- orthorhombic Lu(CN₂)Cl [#65]: PBE volume 19.7 Å^3/atom
- orthorhombic Cs₂Au₂TeS [#25]: r2SCAN volume 38.5 Å^3/atom
- tetragonal LaRhSi [#129]: r2SCAN volume 22.1 Å^3/atom
- orthorhombic CuAl [#59]: r2SCAN volume 13.2 Å^3/atom [measured: CuAl (C2/m): volume = 14.03 Å³/atom (diffraction)]
- rhombohedral La₂ScRh₃ [#166]: PBE volume 20.8 Å^3/atom
- α-BeCl₂ [#72]: r2SCAN volume 23.7 Å^3/atom [measured: volume = 22.58 Å³/atom (diffraction)]
- rhombohedral ThNF [#166]: optB86b-vdW volume 15.7 Å^3/atom
- NaAlSi [P4/nmm]: PBEsol volume 20.5 Å^3/atom [measured: volume = 21.03 Å³/atom (diffraction)]
- zinc blende CdS: PBE volume 26.5 Å^3/atom [measured: volume = 24.81 Å³/atom (diffraction)]
- trigonal HfBF [#164]: r2SCAN+rVV10 volume 11.6 Å^3/atom
- rhombohedral Ti₄Mo₂ZnGe [#160]: r2SCAN volume 15.6 Å^3/atom
- tetragonal MgCoSi [#129]: r2SCAN volume 14.4 Å^3/atom
- rhombohedral Sr₂Pt [#166]: r2SCAN volume 38.8 Å^3/atom
- O3-NaScO₂, +2% biaxial strain in the (0001) plane: PBEsol volume 12.0 Å^3/atom [measured: unstrained NaScO2 (R-3m): volume = 11.77 Å³/atom (diffraction)]
- α-quartz SiO₂ [#154]: PBE volume 13.4 Å^3/atom [measured: volume = 12.57 Å³/atom (diffraction)]
- monoclinic LiCoPdF₆ [#12]: r2SCAN volume 11.4 Å^3/atom
- Cs2TeSe2 [Pmmn]: r2SCAN+rVV10 volume 38.1 Å^3/atom
- Mo2RhPt [P4mm]: PBEsol volume 14.8 Å^3/atom
- GdI2Br [C2/m]: r2SCAN+rVV10 volume 41.4 Å^3/atom
- orthorhombic ordered Sn₀.₅Ge₀.₅P₂ [#62]: r2SCANh volume 24.2 Å^3/atom
- BaZrCu4 [P6/mmm]: PBE volume 20.4 Å^3/atom
- monoclinic TiMoSi₂ [#11]: PET-OMAD-S (machine-learned potential) (remark: doubtful: it relaxed to a cell whose proportions differ from the given one's by over 8%) volume 14.1 Å^3/atom
- PbRuO3 [Fd-3m], no spin: r2SCAN+rVV10 volume 13.2 Å^3/atom
- orthorhombic SrSi [#63]: LDA volume 25.9 Å^3/atom [measured: volume = 27.64 Å³/atom (diffraction)]
- cubic ordered GaAs₀.₂₅P₀.₇₅ [#215]: LDA volume 20.2 Å^3/atom
- orthorhombic AlPS₄ [#63]: optB86b-vdW volume 22.4 Å^3/atom [measured: AlPS4 (P222): volume = 23.99 Å³/atom (diffraction)]
- orthorhombic Gd₃Co₈B₆ [#69]: r2SCAN volume 11.1 Å^3/atom
- Cs2PbSe2 [Pm]: r2SCAN volume 43.7 Å^3/atom
- monoclinic Cd₃In₂GeO₈ [#8], -1.5% biaxial strain in the (001) plane: PBEsol volume 13.4 Å^3/atom
- trigonal SnNb₂CCl₂ [#164]: PBEsol volume 19.2 Å^3/atom
- tetragonal CsMg₄Sb₃ [#123]: PBE volume 32.9 Å^3/atom
- rock-salt CaTe [Fm-3m]: PBEsol volume 31.2 Å^3/atom [measured: volume = 31.93 Å³/atom (diffraction)]